DFT results

r2SCAN meta-GGA gives La5PtZn2 (Pbam) a hyperbolic bandwidth of 0.00 eV and an average interband contribution to Im(ε) in the 800–2500 nm range of 50.

SevenNet-l3i5 (machine-learned potential) predicts that Ba4SeTe3 (Pmmm) (-1.6% equibiaxial strain in (001)) has an energy difference ΔE with respect to the unstrained lattice of 2.768 meV atom⁻¹ and a direction-averaged in-plane stress σ_ip (positive for tension) of -0.676 GPa.

r²SCAN+rVV10 predicts that Sn4AuAs2 (P-1) has an electric field gradient V_zz at As of -4.14 ×10²¹ V/m², a η_Q(As) of 0.80, a magnitude of the As quadrupole coupling constant of 31.1 MHz and a highest As NQR frequency of 17.1 MHz.

r2SCAN meta-GGA gives ScHfNi2 (Fm-3m) an average Bader volume per Sc atom of 10.4 Å^3, an average Bader volume per Hf atom of 14.8 Å^3 and an average Bader volume per Ni atom of 18.8 Å^3.

rVV10 gives neutral Te on the S site (site 3 of 4) in Pt5S4Se3Te3 (P3m1) (45-atom supercell, elemental reference states) a ΔE_f of -0.08 eV.

r²SCAN+rVV10 gives Pd2CoTe6 (C2/m) a L* (CIELAB colour) of 84, a CIE 1976 a* coordinate of 1, a b* coordinate in CIELAB colour space of 2 and a CIE 1976 a,b chroma of 2.

r2SCAN meta-GGA gives La3Mg4Pd4 (Immm) an average Bader volume per La atom of 24.0 Å^3, an average Bader volume per Mg atom of 8.1 Å^3 and an average Bader volume per Pd atom of 36.8 Å^3.

r2SCAN meta-GGA predicts that amorphous Zr78P22 (remark: a learned potential made the glass) has a harmonic heat capacity at 100 K of 0.198 J/g·K, a harmonic heat capacity at 150 K of 0.250 J/g·K, a harmonic heat capacity at 200 K of 0.276 J/g·K, a harmonic heat capacity at 250 K of 0.290 J/g·K, a harmonic heat capacity at 300 K of 0.299 J/g·K and a harmonic heat capacity at 400 K of 0.308 J/g·K.

r2SCAN meta-GGA gives Al5P4Sb (I-4) (-1.5% biaxial strain in the (001) plane) a strain perpendicular to the (001) plane of 1.417 %.

HSE03 gives GaAl2N3 (P63mc) (-0.5% biaxial strain in the (0001) plane) a calculated E_g^dir of 4.360 eV. In experiments on GaAl2N3 (alloy, P63mc), the band gap is 4.87 eV (film, optical transmittance and reflectance).

r2SCAN meta-GGA gives a small hole polaron in Sc2BaSi3O10 (P21/m) a polaron self-trapping energy of 0.95 eV, an E_t − E_v of 2.29 eV, a lattice deformation energy of 1.34 eV and an activation energy for hopping of 0.41 eV.

PET-OMat-S (machine-learned potential) predicts that Ni2ScLaSi2 (P-3m1) has a G_H of 55.70 GPa, a Hill-averaged Young's modulus of 142.2 GPa, an elastic tensor component C11 of 207.3 GPa, an elastic tensor component C12 of 72.01 GPa, an elastic tensor component C13 of 61.39 GPa and an elastic tensor component C33 of 159.1 GPa.

r²SCAN+U gives Fr2NaCoF6 (C2/m) a hull distance of 0.0 meV atom⁻¹, a mass density of 6.02 g/cc and an E_form (SOC) of -2.722 eV/atom.

HSE06 hybrid DFT gives Pb2AlNaO6 (R3) a calculated E_g^dir of 1.877 eV, a G_H of 67.69 GPa, a Hill-averaged Young's modulus of 172.7 GPa, an elastic tensor component C11 of 238.3 GPa, an elastic tensor component C12 of 108.5 GPa and an elastic tensor component C13 of 68.68 GPa.

r²SCAN, by a search for non-collinear orders predicts that PdMn2 (Cmcm) has a M_tot (noncollinear) of 0.00 μB per formula unit.

r²SCAN+rVV10, against HSE06's band edges gives Ni on Al's site in InAl3Sb4 (P-43m) a donor level below the CBM of 1.35 eV, an energy of the defect's acceptor level (E_VBM = 0) of 0.39 eV and a distance of the deepest charge transition level from the closer band edge of 0.39 eV.

r²SCAN+rVV10 predicts that Ba11Sb10 (Immm) has a R(450 nm) of 38 %, a R(550 nm) of 41 %, a R(633 nm) of 39 % and a R(650 nm) of 39 %.

r2SCAN meta-GGA gives substitutional Hg on the Li site in ilmenite NbLiO3 (1 out of 8) a total spin moment m_s of the cell of 1 μB and a largest local magnetic moment (spin contribution) of 0.224 μB.

r2SCAN meta-GGA gives SnPd3Sr2 (R-3m) a volume-specific absorption cross-section σ_abs/V of a small sphere in H₂O (400–700 nm) of 28 μm²/μm³ and a volume-specific absorption cross-section σ_abs/V of a small sphere in H₂O (700–1350 nm) of 6.0 μm²/μm³.

r2SCAN meta-GGA predicts that wurtz-stannite CdLi2GeO4 has a 44 component of the elastic stiffness tensor in Voigt notation of 27.5 GPa, a 55 component of the elastic stiffness tensor in Voigt notation of 41.6 GPa and a 66 component of the elastic stiffness tensor in Voigt notation of 43.3 GPa.

HSE06+SOC predicts that holes in K2CuAs (Cmcm) has a thermoelectric power (TEP) at 900 K with doping of 1e+18 per cubic centimetre of 783 uV/K, a thermoelectric power (TEP) at 900 K with doping of 1e+19 per cubic centimetre of 585 uV/K, a thermoelectric power (TEP) at 900 K with doping of 1e+20 per cubic centimetre of 388 uV/K and a thermoelectric power (TEP) at 900 K with doping of 1e+21 per cubic centimetre of 201 uV/K.

r2SCAN meta-GGA gives Zn3Rh4Sc (R-3m) a magnetization M of 0.00 μ_B/atom.

PBEsol+DMFT predicts that the neutral Pt vacancy (site 1 of 5) in Pt14RhW (P4/mmm) (supercell size: 32 atoms) has a long-time d-shell moment in the paramagnet (maximum over sites) of 0.310 μB and a largest instantaneous d-shell magnetic moment of 1.303 μB.

r2SCAN meta-GGA gives RuTiP (P-62m) a pressure derivative of the highest mode frequency of 4.1 cm-1/GPa, a mode Grüneisen parameter γ(ω_max) of 2.34, a minimum phonon Gruneisen parameter with a low-frequency cutoff of 50 cm-1 of 1.35 and a modulus of volume elasticity of 234 GPa.